Simulation summary

When CuCdPu2O8 (space group Cmmm) is calculated with r2SCAN+U, the ΔEf is -2.04 eV/atom.

We ran r²SCAN on Ta2IrGa3 (space group P63/mmc) and found that its electronic density of states N(EF) with SO coupling is 0.42 per eV per atom.

We ran r2SCAN+rVV10 on Ca(N3)2·2H2O (space group P21/c) and found that its average QTAIM atomic volume of Ca is 12.1 Å³, its average QTAIM atomic volume of O is 15.8 Å³, its average QTAIM atomic volume of N is 12.9 Å³ and its average QTAIM atomic volume of H is 1.7 Å³.

When CdZn2Te3 (space group Cm) is calculated with PBEsol, the length of lattice vector a is 7.607 Å, the lattice constant b is 13.15 Å, the c-axis length is 4.372 Å, the volumetric mass density is 5.807 g/cc, the average nearest-neighbor distance ⟨dNN⟩ is 2.654 Å and the average nearest-neighbor distance around Zn (CN = 4) is 2.634 Å.

We ran r2SCAN+U on Ca8ZnBeFe6Si16O48 (space group C2) and found that its volumetric mass density is 3.60 g/cc and its energy above the lowest-energy combination of other phases is 21 meV atom⁻¹.

When In2GaAlS4 (space group I-4) is calculated with LDA, the volume is 22.7 Å3/atom.

When Ba2OTe (space group P4/nmm) (-2% biaxial strain parallel to (001)) is calculated with HSE06, the calculated lowest direct band-gap energy E_dir is 2.602 eV, the median optical excitation energy is 6.542 eV, the energy difference ΔE with respect to the unstrained lattice is 8.958 meV atom⁻¹ and the ⟨σ∥⟩ (tension positive) is -2.216 GPa. Experimentally, unstrained Ba2OTe (P4/nmm) has an optical gap of 3.0 eV (approximate value).

When NaSr2IrO6 (space group P21/c) is calculated with r²SCAN, the TN is 72 K, the mean-field transition temperature TMF is 101 K, the paramagnetic Curie temperature θp is 73 K, the magnon bandwidth W is 40 meV, the highest magnon speed is 6.5 km/s and the lowest magnon propagation speed is 2.5 km/s.

We ran HSE06 on PtCu3 (space group Pm-3m) (+2% [110] uniaxial strain) and found that its lowest optical-branch frequency at the BZ center (negative for an imaginary mode) is 133.1 cm⁻¹.

We ran MS1 on IrCoAl2 (space group P4/mmm) (+1% biaxial strain parallel to (001)) and found that its electronic density of states near the Fermi level (within about 0.2 eV) is 0.217 states/eV per atom, its mean Fermi velocity ⟨vF⟩ is 6.056 10⁵ m/s, its degree of spin polarisation around EF is 32.04 %, its maximum spin magnetic moment on a single atom is 0.629 μB, its energy difference ΔE with respect to the unstrained lattice is 3.103 meV atom⁻¹ and its ⟨σ∥⟩ (tension positive) is 4.098 GPa.

When ScZn8In7P8S8 (space group R3m) is calculated with B3LYP, the ΔEf is -0.71 eV/atom.

When Sr2PtAg (space group R3m) is calculated with HSE06 (remark: doubtful), the mean Fermi velocity ⟨vF⟩ is 5.042 10⁵ m/s.

We ran r2SCAN+rVV10 on the CdSiAs2 (101)/CuInSe2 (101) interface (remark: this method missed its lab check) and found that its hole barrier from the film into the substrate is 0.04 eV and its electron barrier from the substrate into the film is 1.14 eV.

We ran r²SCAN on Ga4NAs3 (space group Cm) (pressure: 2.5 GPa) and found that its longest As–X distance (X = first-shell neighbor) is 2.524 Å and its dilatation ΔV/V is -2.708 %.

When Ca2Li2HfSe5 (space group C2/m) is calculated with r2SCAN+D3(BJ), the electron effective mass m* is 0.41 m0.

When PaPu6O12 (space group R-3) is calculated with r2SCAN+U, the magnetic moment per atom is 1.53 μB per atom.

We ran r2SCAN and HSE06 on MnV4Se8 (space group F-43m) and found that its peak electromechanical coupling k² of the shear thickness mode is 0.1 %, its largest effective transverse piezoelectric coefficient of a clamped film is 0.05 C/m² and its maximum energy harvesting figure of merit is 0.02 GPa.

When the (210) surface of HfSb (space group P213) is calculated with r²SCAN, the electron work function is 4.39 eV.

We ran r²SCAN on YPd5Ga2 (space group I4/mmm) (remark: metallic, and in good metals electrons carry most of the heat) and found that its Pugh's ductility index (B/G) is 2.52, its vl is 4.74 km/s, its S-wave velocity VS is 2.42 km/s, its average sound speed v_avg is 2.71 km/s, its θ_Debye is 321 K and its glass limit of κ_lat is 0.84 W/mK.

We ran r2SCAN+rVV10 with HSE06 band edges on a carbon substitutional on nitrogen in La4N2Se3 (space group C2/c) and found that its zero-phonon line for hole capture in charge state -1 is 1.36 eV, its E_rel (h⁺ capture at q = -1) is 0.41 eV, its mean phonon energy ħω for hole capture at q = -1 is 30 meV, its lower bound on the electron–phonon coupling strength (Huang–Rhys S) for hole capture at defect charge -1 is 13.4, its classical hole capture barrier (q = -1) is 0.56 eV and its PL band maximum ħω_max for radiative capture of a VBM hole in charge state -1 is 0.95 eV.

When amorphous Ge5Sb33Te62 (at.%) is calculated with r2SCAN+rVV10 (remark: a learned potential made the glass; this method failed its lab check; its conductivities tend to be low), the thermal conductivity at room temperature from Allen-Feldman theory is 0.160 W/mK and the thermal diffusivity D at room temperature is 0.139 mm²/s.

When Ba3Pd(PF6)8 (1 0 1) (space group Amm2) is calculated with r2SCAN+rVV10, the surface energy γ is 0.13 J/m2.

When Cr8Rh (1 0 1) (space group I4/mmm) (slab thickness = 10.8 Å) is calculated with HSE06, the electronic density of states near the Fermi level (within about 0.2 eV) is 0.604 states/eV per atom.

When BaCaTe2 (space group Pmmn) is calculated with r2SCAN+rVV10, the elastic stiffness constant C11 is 64.6 GPa, the elastic stiffness constant C12 is 10.7 GPa, the elastic stiffness constant C13 is 33.9 GPa, the elastic stiffness constant C22 is 83.4 GPa, the elastic stiffness constant C23 is 11.3 GPa and the elastic stiffness constant C33 is 66.7 GPa.

When interstitial Sr in Sr2Zr3O8 (space group C2/m) is calculated with r2SCAN with HSE06 band edges (remark: further charges may be stable), the emission linewidth at room temperature for hole capture by the +1 charge state is 0.65 eV.

We ran r2SCAN+rVV10 shifted to the HSE06 gap on Ba2Ti3Se8 (space group C2/m) and found that its calculated absorption threshold measured from the band-gap energy is 0.02 eV, its photon energy hν at the 10 per micron onset of direct absorption is 1.58 eV, its direct optical absorption coefficient α at λ = 589 nm is 25 per μm and its photovoltaic efficiency limit of a 0.5 μm film from direct optical transitions is 32.2 %.

We ran r2SCAN+U on Tl3Mn2SnF9 (space group P-3m1) and found that its hole effective mass in the ab plane is 2.8 m0 and its effective mass of holes in the c direction is 13 m0.

When LaNiRhAsP (space group P4/nmm) is calculated with r²SCAN, the elastic stiffness constant C11 is 193 GPa, the elastic stiffness constant C13 is 112 GPa, the elastic stiffness constant C33 is 230 GPa and the elastic stiffness constant C44 is 93.3 GPa.

We ran r²SCAN on MoAlB MAB phase (space group Cmcm) (remark: metallic, and in good metals electrons carry most of the heat) and found that its electronic thermal conductivity from the Wiedemann–Franz law at room temperature is 34 W/mK, its Pugh's ductility index (B/G) is 1.46, its vl is 8.20 km/s, its S-wave velocity VS is 4.91 km/s, its average sound speed v_avg is 5.43 km/s, its θ_Debye is 716 K and its glass limit of κ_lat is 2.0 W/mK. When it is measured, the mean speed of sound is 5.364 km/s (layered orthorhombic MoAlB, ceramic, 300 K, resonant ultrasound spectroscopy) and the Debye temperature is 676 K (from the low-temperature heat capacity, on a polycrystal).

We ran a calculation of effective masses (r2SCAN on HSE06's structure, without spin-orbit coupling) on alpha-Ga2O3 (space group R-3c) and found that its energy of the lowest opposite-spin conduction state above the conduction band minimum is 0.00 eV, its vertical energy gap from the conduction band edge to the next band up is 3.98 eV, its minimum splitting between the top two valence bands near the VBM is 0.05 eV, its lowest hole effective mass in any crystal direction is 1.91 m0, its highest hole effective mass in any crystal direction is 1.94 m0 and its energy separation between the VBM and the opposite-spin valence band edge is 0.00 eV.

When Rb2NpI2Cl4 (space group C2/m) is calculated with r2SCAN+rVV10, the volume is 35.7 Å3/atom.

When ScNi2Al5 (space group Immm) is calculated with r²SCAN, the Im ε_inter at ħω = 3 eV is 15 and the Im ε_inter at ħω = 5 eV is 7.7.